Measurements on Po (R-3m, hexagonal axes, 3 atoms per cell, diffraction) yield a unit cell volume of 109.8 Å³.
By experiment, one obtains for Ta5N6 (hexagonal, P63/mcm, 22 atoms per cell, X-ray and neutron diffraction) a unit cell volume of 236.8 Å³.